Computed values

crystal & space group & system & functional & result & experimental value \\
\hline
TiSiC2 & P-4m2 & - & PBEsol & lowest optical phonon at the zone centre (negative if imaginary) 136.1 cm⁻¹; mean linear thermal expansion coefficient at 300 K 1.660 10⁻⁶/K; mean Grüneisen parameter at 300 K 0.414; heat capacity at constant pressure at 300 K 64.44 J/(mol K); entropy at 298.15 K 51.44 J/(mol K) & - \\
tetragonal lithium borohydride (LiBH$_{4}$) & P4$_{2}$/mnm & - & a learned potential, harmonic, at constant volume, on a structure that the potential relaxed and DFT didn't & harmonic heat capacity at 298 K by a learned potential 65.4 J/(mol K) & LiBH4 (Pnma): heat capacity 82.6 J/(mol K) (298 K) \\
AlSbO4 & P2/c & - & r2SCAN, harmonic & ratio of the lowest phonon gap's upper edge to its lower (1 if there is no gap) by r2SCAN 1; zero-point energy by r2SCAN 84.6 meV per atom; vibrational entropy at 298 K by r2SCAN 78.6 J/(mol K) & - \\
orthorhombic RbNaCu$_{2}$O$_{4}$ & Cmmm & - & a learned potential, harmonic, at constant volume, on a structure that the potential relaxed and DFT didn't & harmonic heat capacity at 298 K by a learned potential 156.0 J/(mol K) & - \\
trigonal PdAuPb$_{2}$ & P$\bar{3}$m1 & - & PET-OMAD, harmonic, on a structure that the potential relaxed and DFT didn't & ratio of the lowest phonon gap's upper edge to its lower (1 if there is no gap) by a learned potential 1.12; zero-point energy by a learned potential 15.2 meV per atom; vibrational entropy at 298 K by a learned potential 205.2 J/(mol K) & - \\
wurtzite magnesium selenide (MgSe) & P6$_{3}$mc & - & PBEsol & lowest optical phonon at the zone centre (negative if imaginary) 53.74 cm⁻¹; mean linear thermal expansion coefficient at 300 K 4.018 10⁻⁶/K; mean Grüneisen parameter at 300 K 0.395; heat capacity at constant pressure at 300 K 46.08 J/(mol K); entropy at 298.15 K 66.86 J/(mol K) & MgSe (phase not stated): standard entropy 62.8 J/(mol K) (298 K); MgSe (rock salt, Fm-3m): heat capacity 47.98 J/(mol K) (298 K) \\
antifluorite lithium sulfide (Li2S) & - & - & PBEsol & mean linear thermal expansion coefficient at 300 K 21.73 10⁻⁶/K; mean Grüneisen parameter at 300 K 1.213; heat capacity at constant pressure at 300 K 63.78 J/(mol K); entropy at 298.15 K 58.86 J/(mol K) & standard entropy 61 J/(mol K) (298 K) \\
Ga4Sb3P & P-43m & - & PBEsol & mean linear thermal expansion coefficient at 300 K 6.000 10⁻⁶/K; mean Grüneisen parameter at 300 K 0.698; heat capacity at constant pressure at 300 K 188.24 J/(mol K); entropy at 298.15 K 288.80 J/(mol K) & - \\
A-lanthana (La2O3) & - & - & PBEsol & entropy at 298.15 K 130.05 J/(mol K) & standard entropy 127.3 J/(mol K) (298.15 K, evaluated compilation) \\
tetragonal LiCd$_{2}$AlS$_{4}$ & I$\bar{4}$2m & - & PBEsol, harmonic & ratio of the lowest phonon gap's upper edge to its lower (1 if there is no gap) by PBEsol 1.1; zero-point energy by PBEsol 42.3 meV per atom; vibrational entropy at 298 K by PBEsol 237.6 J/(mol K) & - \\
tetragonal BiZnO$_{2}$Br & P4mm & - & PBEsol, harmonic & ratio of the lowest phonon gap's upper edge to its lower (1 if there is no gap) by PBEsol 1; zero-point energy by PBEsol 42.3 meV per atom; vibrational entropy at 298 K by PBEsol 153.5 J/(mol K); harmonic heat capacity at 298 K by PBEsol 109.5 J/(mol K) & - \\
K2AgAsSe4 & I-42m & element: Ag & PBEsol, harmonic & ratio of the lowest phonon gap's upper edge to its lower (1 if there is no gap) by PBEsol 1.16; zero-point energy by PBEsol 22.2 meV per atom; vibrational entropy at 298 K by PBEsol 354.4 J/(mol K); mean frequency of Ag's vibrations by PBEsol 65 cm⁻¹; mean force constant of Ag by PBEsol 40 N/m; root-mean-square displacement of Ag along one axis at 0 K by PBEsol 0.0614 Å & - \\
tetragonal Hf$_{4}$Si$_{3}$GeS$_{4}$ & I$\bar{4}$2m & - & PET-OMAD-S (machine-learned potential) & mean linear thermal expansion coefficient at 300 K 7.633 10⁻⁶/K; mean Grüneisen parameter at 300 K 1.387; heat capacity at constant pressure at 300 K 270.7 J/(mol K); entropy at 298.15 K 322.3 J/(mol K) & - \\
KNiSnO4 & C2 & - & a learned potential, harmonic, on a structure that the potential relaxed and DFT didn't & ratio of the lowest phonon gap's upper edge to its lower (1 if there is no gap) by a learned potential 1.05; zero-point energy by a learned potential 66.4 meV per atom; vibrational entropy at 298 K by a learned potential 134.4 J/(mol K) & - \\
bcc sodium (Na) & - & under an applied pressure of 4 GPa & PBEsol & mean Grüneisen parameter at 300 K 0.961; heat capacity at constant pressure at 300 K 24.94 J/(mol K); entropy at 298.15 K 41.55 J/(mol K) & Na (Im-3m) at ambient pressure: Grüneisen parameter 1.25 (293 K, from expansion), heat capacity 28.4 J/(mol K) (293 K), standard entropy 51.21 J/(mol K) (298 K) \\
NiAs-type titanium arsenide (TiAs) & - & - & PET-MAD, harmonic (on a structure that the potential relaxed and DFT didn't) & ratio of the lowest phonon gap's upper edge to its lower (1 if there is no gap) by a learned potential 1; zero-point energy by a learned potential 35.5 meV per atom; vibrational entropy at 298 K by a learned potential 58.4 J/(mol K); harmonic heat capacity at 298 K by a learned potential 46.2 J/(mol K) & - \\
Li2HfTeO6 & R3 & - & PBEsol, quasi-harmonic to first order, at constant pressure, with the electrons' part, if any & heat capacity at constant pressure at 300 K by PBEsol 191 J/(mol K) & - \\
cubic ScNi & Pm$\bar{3}$m & under an applied pressure of 12 GPa & PET-OMAD-S (machine-learned potential) & mean linear thermal expansion coefficient at 300 K 8.340 10⁻⁶/K; mean Grüneisen parameter at 300 K 1.423; heat capacity at constant pressure at 300 K 46.86 J/(mol K); entropy at 298.15 K 62.00 J/(mol K) & - \\
Tl2Cd3Te4 & P-3m1 & element: Tl & PBEsol, harmonic, at constant volume & harmonic heat capacity at 298 K by PBEsol 221.4 J/(mol K) & - \\
cubic Ga$_{3}$BP$_{4}$ & P$\bar{4}$3m & - & PBEsol & mean linear thermal expansion coefficient at 300 K 4.854 10⁻⁶/K; mean Grüneisen parameter at 300 K 0.752; heat capacity at constant pressure at 300 K 165.04 J/(mol K); entropy at 298.15 K 178.40 J/(mol K); birefringence (extraordinary less ordinary index) 0.000 & - \\
Ca3PbSe4 & Pm-3m & - & PBEsol & mean linear thermal expansion coefficient at 300 K 14.82 10⁻⁶/K; mean Grüneisen parameter at 300 K 1.562; heat capacity at constant pressure at 300 K 196.40 J/(mol K); entropy at 298.15 K 311.84 J/(mol K); birefringence (extraordinary less ordinary index) 0.000 & - \\
rock-salt barium telluride (BaTe) & - & - & PET-OMAD-S (machine-learned potential) & mean linear thermal expansion coefficient at 300 K 17.84 10⁻⁶/K; mean Grüneisen parameter at 300 K 1.657; heat capacity at constant pressure at 300 K 50.58 J/(mol K); entropy at 298.15 K 101.98 J/(mol K) & standard entropy 99.6 J/(mol K) (298 K) \\
hexagonal SrPtAs & P6$_{3}$/mmc & - & PBEsol with the coupling to phonons & Sommerfeld coefficient γ 8.94 mJ/(mol K²) & Sommerfeld coefficient 7.32 mJ/(mol K²) \\
rhombohedral NaBa$_{2}$As & R$\bar{3}$m & element: Na & a learned potential, harmonic, on a structure that the potential relaxed and DFT didn't & ratio of the lowest phonon gap's upper edge to its lower (1 if there is no gap) by a learned potential 1; zero-point energy by a learned potential 15.8 meV per atom; vibrational entropy at 298 K by a learned potential 201.6 J/(mol K); mean frequency of Na's vibrations by a learned potential 75 cm⁻¹; root-mean-square displacement of Na along one axis at 298 K by a learned potential 0.344 Å & - \\